Experimental results

Experiments find that SrBr2(H2O)6 (J1_3 type, P321, 21 atoms per cell) has a cell volume of 244 Å³. Experiment gives Nd2O3 (Ia-3, Z = 16, X-ray powder diffraction) a cell volume of 1360 Å³. Experiment gives Tl (hcp, P63/mmc, 2 atoms per cell, 291 K, 99.995% pure) a cell volume of 57.17 Å³. Experiments find that MgO (rock-salt, Fm-3m, 8 atoms per cell, single crystal, along [001], XRD) has a cell volume of 74.78 Å³.